With PBEsol+SOC, we obtain for RuGaF6 (space group R-3) a largest atomic spin magnetic moment of 0.525 Bohr magnetons and a maximum absolute m_orb over all atomic sites of 0.118 Bohr magnetons.

With r²SCAN, we obtain for Li3CeSb2 (space group P-3m1) (at 300 K) a phononic part of the thermal conductivity of 4.8 W/(m K), an isotopically pure lattice thermal conductivity of 4.8 W/(m K), a lattice thermal conductivity of a polycrystal with 100 nm grains of 3.1 W/(m K), a lattice contribution to the thermal diffusivity of 2.9 mm²/s, an isochoric heat capacity per unit volume of 1.65 MJ/(m³ K) and a specific-heat-weighted anharmonic phonon linewidth in percent of frequency of 2.3.

With r²SCAN, we obtain for yttrium aluminum sulfide (Y2AlS) (space group Cmcm) an abs. cross section per particle volume (small sphere in water, 400–700 nm) of 30 μm²/μm³ and an abs. cross section per particle volume (small sphere in water, 700–1350 nm) of 8.5 μm²/μm³.

Calculations on platinum germanide (PtGe) (space group P4/nmm) with GGA-PBEsol yield a ρλ figure of merit for c-axis transport of 20.93 10⁻¹⁶ Ω m².

Calculations on Cl at the S position in Dy2OS2 (space group P21/c) (site 4e, (x, y, z) = (0.18, 0.63, 0.58), μ limit with the lowest defect E_form) with r2SCAN with HSE06 band edges yield a formation energy (charge +1, Fermi level at VBM) of -2.14 eV and a formation energy (charge 0, Fermi level at VBM) of 1.31 eV.

With HISS, we obtain for γ′-AlNi3 (space group Pm-3m) a density of states within about 0.4 eV of the Fermi energy of 0.213 states/eV per atom, a spin polarisation of the electronic states near the Fermi level of 10.96 % and a largest atomic spin magnetic moment of 0.542 Bohr magnetons. As measured, AlNi3 (Pm-3m) has an ordered moment of 0.075 μB (cubic Cu3Au type (L1_2), for Ni, magnetisation).

Calculations on Tl2SrCrCl6 (space group P-1) with r2SCAN+U+rVV10 yield an E above hull of 52 meV atom⁻¹, a volumetric mass density of 4.50 g cm⁻³ and a formation energy with SOC of -1.655 eV/atom.

With r²SCAN, we obtain for amorphous Ca0.7Zr0.2La0.1 alloy (remark: a learned potential made the glass; the alloy has partly unmixed; some cells are partly ordered; not converged) a Seebeck coefficient at room temperature of 2.4 μV K⁻¹.